{"compound": "tetragonal K₂UGeO₆", "space_group": "P4₂/m, No. 84", "method": "r²SCAN+rVV10", "ε(0)": 15}
{"compound": "orthorhombic PbFeO₂F", "space_group": "Imma, No. 74", "method": "r2SCAN meta-GGA", "V/N [Å3/atom]": 13}
{"compound": "zinc-blende InP", "space_group": "F-43m", "method": "DFT (PBEsol)", "V/N [Å3/atom]": 25, "experimental value": "volume 25.41 Å³/atom (diffraction)"}
{"compound": "trigonal SrEuP₂O₆", "space_group": "P3m1, No. 156", "method": "r2SCAN meta-GGA", "remark": "the magnetic order is undecided", "largest atomic magnetic moment [μ_B]": 6.82, "μ_0M_s [T]": 0.58, "energy of the lowest non-ferromagnetic order relative to the ferromagnetic state [meV per magnetic atom]": 0.0}
{"compound": "tetragonal TaNbRu₂", "space_group": "P4/mmm, No. 123", "method": "MACE-MPA-0 (machine-learned potential)", "remark": "without LO-TO splitting", "highest-frequency Γ mode without LO–TO splitting [cm^-1]": 183}
{"compound": "RbTl2BO3", "space_group": "P213", "method": "r²SCAN+rVV10", "E_form [eV per atom]": -1.7}
{"compound": "monoclinic TiSnSe₄", "space_group": "P2/m, No. 10", "system": "two-dimensional structure, 2 monolayers", "method": "PET-MAD-S 1.6 (machine-learned potential)", "remark": "doubtful: it includes the strain energy of another functional's geometry", "cleavage energy [J/m²]": 0.1}
{"compound": "ZrTaC2", "space_group": "P4/mmm", "method": "DFT-LDA", "V/N [Å3/atom]": 12}
{"compound": "Pb3(AsO4)Br3", "space_group": "R3m", "method": "HSE06+D3", "theoretical minimum vertical gap between the valence and conduction bands [eV]": 4.65, "density [g cm⁻³]": 5.93, "E_hull (compound itself excluded from the hull) [meV/atom]": 30}
{"compound": "orthorhombic scandium oxyiodide", "space_group": "Pmmn, No. 59", "method": "r2SCAN meta-GGA", "theoretical energy gap [eV]": 2.2}
{"compound": "La2Ti3O9", "space_group": "P4/mmm", "method": "r²SCAN+U", "density [g cm⁻³]": 5.30, "E_hull (compound itself excluded from the hull) [meV/atom]": 23}
{"compound": "triclinic K₂C₃O₇", "space_group": "P1, No. 1", "method": "r2SCAN meta-GGA", "density [g cm⁻³]": 2.15, "E_coh [eV per atom]": 5.34}
{"compound": "orthorhombic Ti₃Sn", "system": "non-spin-polarized", "method": "DFT (PBE)", "V/N [Å3/atom]": 18}
{"compound": "half-Heusler TiIrAs", "space_group": "F-43m", "method": "r²SCAN with spin-orbit coupling", "conduction-band-edge spin splitting calculated with r²SCAN [meV]": 0.000, "VBM spin splitting (r2SCAN) [meV]": 1, "split-off energy Δ_0 at the VBM in r²SCAN [eV]": 0.569, "r2SCAN Rashba coefficient α_R at the CBM [eV Å]": 0.01, "valley splitting at the valence band maximum (r2SCAN) [meV]": 0.000}
{"compound": "orthorhombic CaAg", "space_group": "Cmcm, No. 63", "method": "PBEsol with the coupling to phonons", "electronic specific heat coefficient γ [mJ/(mol K²)]": 4.10}
{"compound": "AlB2-type NbB2", "space_group": "P6/mmm", "method": "PBEsol, quasi-harmonic to first order", "average linear thermal expansion coefficient from 300 to 1000 K calculated with PBEsol [×10⁻⁶ K⁻¹]": 7.4, "average linear thermal expansion coefficient at 300 K (PBEsol) [×10⁻⁶ K⁻¹]": 5.7, "GGA-PBEsol mean Grüneisen coefficient at 300 K": 1.68, "experimental value": "linear thermal expansion coefficient 8 10⁻⁶/K"}